Ba2CaPbF8 in I4/mmm; r2SCAN shifted to the HSE06 gap+SOC; refractive index extrapolated to infinite wavelength: 1.60; electronic dielectric constant: 2.55; n(589 nm): 1.61; long-wavelength refractive-index anisotropy: 0.002; refractive-index anisotropy at 589 nm: 0.001; Abbe coefficient: 52
BiAu3O6 in C2/m; r2SCAN shifted to the HSE06 gap; refractive index extrapolated to infinite wavelength: 2.67; electronic dielectric constant: 7.11; n(589 nm): 2.96; long-wavelength refractive-index anisotropy: 0.569; refractive-index anisotropy at 589 nm: 0.790; direct-transition absorption onset at α = 1 × 10⁴ cm⁻¹: 1.84 eV
KSe2Br4 in P1; r2SCAN+rVV10 shifted to the HSE06 gap; refractive index extrapolated to infinite wavelength: 2.26; electronic dielectric constant: 5.13; n(589 nm): 2.51; long-wavelength refractive-index anisotropy: 0.165; refractive-index anisotropy at 589 nm: 0.252; direct-transition absorption onset at α = 1 × 10⁴ cm⁻¹: 2.67 eV
aluminum phosphate-11 in Ima2; r2SCAN shifted to the HSE06 gap; refractive index extrapolated to infinite wavelength: 1.39; electronic dielectric constant: 1.92; n(589 nm): 1.39; long-wavelength refractive-index anisotropy: 0.001; refractive-index anisotropy at 589 nm: 0.001; Abbe coefficient: 86; vs expt.: AlPO4 (P3221): electronic permittivity = 2.32 (in the basal plane, optical value quoted from Weber's handbook); AlPO4 (berlinite, hexagonal, P3121): refractive index = 1.529 (at 589 nm)
orthorhombic RbNi₄(PO₄)₃ in Pnnm; r2SCAN+U shifted to the HSE06 gap; refractive index extrapolated to infinite wavelength: 1.71; electronic dielectric constant: 2.93; n(589 nm): 1.73; long-wavelength refractive-index anisotropy: 0.016; refractive-index anisotropy at 589 nm: 0.017; Abbe coefficient: 50
monoclinic Na₅SiP₃ in P2₁/c; r2SCAN shifted to the HSE06 gap; refractive index extrapolated to infinite wavelength: 2.54; electronic dielectric constant: 6.43; n(589 nm): 2.90; long-wavelength refractive-index anisotropy: 0.071; refractive-index anisotropy at 589 nm: 0.194; direct-transition absorption onset at α = 1 × 10⁴ cm⁻¹: 2.18 eV
trigonal CsRbZrF₆ in P3̄1c; r2SCAN shifted to the HSE06 gap; refractive index extrapolated to infinite wavelength: 1.41; electronic dielectric constant: 1.99; n(589 nm): 1.42; long-wavelength refractive-index anisotropy: 0.013; refractive-index anisotropy at 589 nm: 0.013; Abbe coefficient: 80
CsTbSnI6 in P312; r2SCAN+rVV10 shifted to the HSE06 gap; refractive index extrapolated to infinite wavelength: 2.07; electronic dielectric constant: 4.27; n(589 nm): 2.19; long-wavelength refractive-index anisotropy: 0.059; refractive-index anisotropy at 589 nm: 0.097; Abbe coefficient: 10
monoclinic AgSe₂O₅ in C2/c; r2SCAN+rVV10 shifted to the HSE06 gap; refractive index extrapolated to infinite wavelength: 2.35; electronic dielectric constant: 5.50; long-wavelength refractive-index anisotropy: 0.505; refractive-index anisotropy at 589 nm: 0.935; direct-transition absorption onset at α = 1 × 10⁴ cm⁻¹: 1.72 eV; calculated absorption onset relative to the band gap: 0.04 eV
monoclinic Li₂Pb₃PuS₆ in C2/m; r2SCAN shifted to the HSE06 gap; refractive index extrapolated to infinite wavelength: 2.88; electronic dielectric constant: 8.32; n(589 nm): 3.02; long-wavelength refractive-index anisotropy: 0.159; refractive-index anisotropy at 589 nm: 0.196; direct-transition absorption onset at α = 1 × 10⁴ cm⁻¹: 1.44 eV
triclinic C₇H₁₃ClOPdS in P1̄; r2SCAN+rVV10 shifted to the HSE06 gap; refractive index extrapolated to infinite wavelength: 1.84; electronic dielectric constant: 3.38; n(589 nm): 1.89; long-wavelength refractive-index anisotropy: 0.165; refractive-index anisotropy at 589 nm: 0.202; Abbe coefficient: 21
LaHP2O7·3H2O in Aea2; r2SCAN+rVV10 shifted to the HSE06 gap; refractive index extrapolated to infinite wavelength: 1.57; electronic dielectric constant: 2.48; n(589 nm): 1.58; long-wavelength refractive-index anisotropy: 0.025; refractive-index anisotropy at 589 nm: 0.027; Abbe coefficient: 76